Calculated properties

[DD-RSH-CAM] palladium(II) selenate (PdSeO4) (No. 15), Cl dopant on an O site, crystallographic site 8f, atomic coordinates (0.02, 0.23, 0.08): E(+/0) - E_VBM = 1.07 eV, E_CBM - E(+/0) = 4.52 eV, E(0/-) - E_VBM = 2.79 eV, E_CBM - E(0/-) = 2.79 eV
[r2SCAN+rVV10] normal spinel nickel(II) aluminate, Ge dopant on an Al site, sublattice concentration 1/16: net spin magnetization integrated over the cell = 15 Bohr magnetons
[r2SCAN+U] CoMoO3(SeO3)·H2O (P-1): Curie-Weiss temperature θCW = -13 K
[r2SCAN+U] cubic perovskite NiAgF3 (No. 221): Néel temperature = 216 K, mean-field transition temperature TMF = 303 K, Curie-Weiss temperature θCW = -325 K, magnon bandwidth = 78 meV, maximum magnon velocity = 27 km s⁻¹
[r²SCAN] CdHgMg2S4 (No. 121): stiffness matrix element C11 = 74.5 GPa, stiffness matrix element C12 = 53.5 GPa, stiffness matrix element C13 = 52.7 GPa, stiffness matrix element C33 = 70.0 GPa, stiffness matrix element C44 = 26.9 GPa, stiffness matrix element C66 = 27.3 GPa
[r²SCAN] Al3Ru (No. 136): volume per atom = 17.3 Å3/atom
[r2SCAN+rVV10 with HSE06 band edges] C6H5Cl2NaO4S (No. 14), H-site vacancy, position 4e, fractional coordinates 0.26, 0.67, 0.75, with the crystal's decomposition phases as atomic reservoirs: defect formation energy ΔHD,q (q = 0, EF = EV) = 2.14 eV, defect formation energy ΔHD,q (q = -1, EF = EV) = 5.36 eV
[r²SCAN] lanthanum tungsten nitride (LaWN3) (No. 99): CIE 1976 lightness = 62, a* value = 0.00, CIELAB b* = -5, C* = 5
[r²SCAN] Ag3CdF6 (P21/c): energy above the convex hull = 37 meV atom⁻¹, cohesive energy per atom = 3.07 eV atom⁻¹, crystallographic density Dx = 6.19 g cm⁻³
[r2SCAN+rVV10] B13C2(01-12) [R-3m]/MgGeP2(100) [I-42d] interface (remark: this method failed a lab check: work of separation): work of separation W_sep = 2.42 J/m²
[r²SCAN] Ca2Pd3As (R-3m): volume per atom = 18.8 Å3/atom
[r2SCAN+rVV10] GaIn3Se3S (No. 8): hole effective mass (harmonic mean over directions) = 0.269 m0
[r2SCAN+U] Ni3Ag2F8 (No. 12): electron effective mass m* = 0.53 m0
[GLLB-SC] Mg2SeTe (No. 156), biaxially strained by -1% in the (0001) plane: calculated band gap = 3.64 eV
[r2SCAN+rVV10] NaSCN·2H2O (No. 2): energy above the convex hull = 90 meV atom⁻¹, cohesive energy per atom = 4.00 eV atom⁻¹, crystallographic density Dx = 1.59 g cm⁻³
[r2SCAN+rVV10] (C4H6O2N2)(C4H4O4) (No. 2): electron effective mass m* = 2.10 m0
[r²SCAN] La2Zn2Al3 (C2/m): Zn–Al nearest-neighbor distance = 2.63 Å, nearest-neighbour Al–Al distance = 2.65 Å, La–Al nearest-neighbor distance = 3.18 Å
[r²SCAN] Cs2SiS3 (No. 12): bulk modulus = 16 GPa
[PBEsol+DMFT] PtVHf2 (No. 123), (110)-oriented surface, 6.9 Å thick film: maximum long-time d-shell magnetic moment in the paramagnetic phase = 2.527 Bohr magnetons, largest unscreened (instantaneous) d-shell local moment = 2.931 Bohr magnetons
[HSE] Ca2Cu2BiAs (P-6m2): lowest Γ-point phonon frequency excluding acoustic modes (imaginary reported as negative) = 29.18 cm⁻¹
[r²SCAN] scheelite-type europium(II) molybdate: Pugh's ratio B/G = 2.05, speed of longitudinal sound waves = 4.62 km s⁻¹, shear wave velocity = 2.51 km s⁻¹, average elastic wave velocity vm = 2.80 km s⁻¹, Debye temperature TD = 347 K, minimum lattice contribution to the thermal conductivity = 0.93 W/(m K)
[vdW-DF2] tetradymite-type Sb2Te2Se (R-3m): volume per atom = 36.1 Å3/atom; vs measured: volume 30.32 Å³/atom (302 K, diffraction)
[r2SCAN+rVV10] Y3CTe2 (No. 71): visible transmittance T_vis at a film thickness of 10 nm = 43 %, width of the photon-energy range with hyperbolic dispersion = 0.29 eV, average interband ε₂ between 800 and 2500 nm = 1.7
[PET-OMat-S (machine-learned potential)] Ca2GaAl (Cmcm), neutral Ga-on-Al antisite, 32-atom cell, from the pure elements: formation energy = -0.18 eV